Computed values

Er₃AsSeS (space group Imm2) / r2SCAN+rVV10 / minimum plasma frequency over polarization directions 4.81 eV / intermediate-to-maximum principal plasma frequency ratio 0.94 / α_sol (flat surface) 41 % / luminous transmittance in daylight (10 nm film) 83 % / plasmonic quality factor −ε1/ε2 at 633 nm 1.06 / reflectance at 633 nm 49 %
TiPtSi (space group F-43m) / r2SCAN / bulk modulus divided by modulus of rigidity 2.32 / speed of longitudinal sound waves 5.64 km/s / S-wave velocity VS 2.95 km/s / mean sound velocity vm 3.30 km/s / Debye characteristic temperature 383 K / lower limit of lattice thermal conductivity 0.98 W/(m·K)
Pm-3m LaPb3(110) on F-43m AlSb(110) / r2SCAN+rVV10 (remark: this method failed a lab check: work of separation) / ideal work of separation 0.98 J/m^2
BaZn(BO3)F (space group P-6), Al on Zn's site, in the growth that favours it most / r2SCAN with HSE06 band edges / formation energy at the VBM for charge state +1 -2.99 eV / formation energy at the VBM for charge state -1 6.95 eV
Hf₃Zr₃IrBi₂ (space group P-62m) / r2SCAN / modulus of the zirconium nuclear quadrupole coupling e²Qq/h 28.5 MHz / highest ν_NQR(Zr) 7.83 MHz / EFG asymmetry parameter η at the Bi site 0.00
Ta4W2TiAl (space group P4/mmm), 2 + 2 superlattice / LDA / D(E) averaged from about 0.4 eV below to about 0.4 eV above EF 0.969 states/eV per atom
BaCaSiS₄ (space group P2₁/m), (001) slab, Ba termination above S / r2SCAN+rVV10 / γ_surf 0.6 J/m^2
MgAl5S8 (space group F-43m) / r2SCAN / average Mg Bader charge 1.67 e / average Al Bader charge 2.30 e / average S Bader charge -1.65 e
CeHf₃O₈ (space group P1) / r2SCAN / vibrational Helmholtz energy A_vib at 50 K 64 meV/atom / vibrational Helmholtz energy A_vib at 100 K 62 meV/atom / vibrational Helmholtz energy A_vib at 200 K 53 meV/atom / vibrational Helmholtz energy A_vib at 298 K 36 meV/atom / vibrational Helmholtz energy A_vib at 600 K -53 meV/atom / vibrational Helmholtz energy A_vib at 1000 K -226 meV/atom
SrAl₂O₄ (space group C2) / HSE06 / theoretical direct gap Eg^dir 6.05 eV / theoretical energy gap including spin-orbit interaction 5.89 eV; vs expt.: SrAl2O4 (P21): optical gap 6.5 eV (onset of fundamental absorption in VUV spectra), band gap 6.5 eV
PrFe2Si2 (space group I4/mmm) / r2SCAN (remark: metallic, and in good metals electrons carry most of the heat) / bulk modulus divided by modulus of rigidity 1.71 / speed of longitudinal sound waves 5.84 km/s / S-wave velocity VS 3.35 km/s / mean sound velocity vm 3.72 km/s / Debye characteristic temperature 433 K / lower limit of lattice thermal conductivity 1.1 W/(m·K)
La₄SiPBr₂ (space group P2/m) / r2SCAN+rVV10 / electric field gradient Vzz at Si 0.97 ×10²¹ V/m² / EFG asymmetry parameter η at the Si site 0.07 / electric field gradient Vzz at P 1.32 ×10²¹ V/m² / EFG asymmetry parameter η at the P site 0.24
In₁₅SnBi₄ (space group P4/mmm) / r2SCAN+rVV10 / perceptual lightness L* 92 / CIELAB a* -1 / CIELAB yellow-blue coordinate b* -1 / chroma in the CIE L*a*b* colour space 1
non-crystalline Si₄₀N₄₀O₂₀, Pd dopant on a Si site (Pd(Si)), mean over sites / r2SCAN (remark: the same calculation in HSE06 failed its lab check in oxides; a learned potential made the glass) / charge-state transition level (-1/0) referenced to the VBM 0.66 eV / charge-state transition level (-2/-1) referenced to the VBM 1.61 eV
TiPd₁₂In₃ (space group P4/mmm) / r2SCAN / unscreened Drude plasma energy 3.58 eV / smallest principal Drude plasma energy ħω_p 2.25 eV / plasmonic quality factor −ε1/ε2 at 633 nm 0.39 / αs (opaque sample) 36 % / fraction of daylight transmitted by a 10-nm-thick film 18 % / width of the photon-energy range with hyperbolic dispersion 0.00 eV
BaSr₅Zn₆ (space group Cmmm) / r2SCAN / N(EF) 0.65 per eV per atom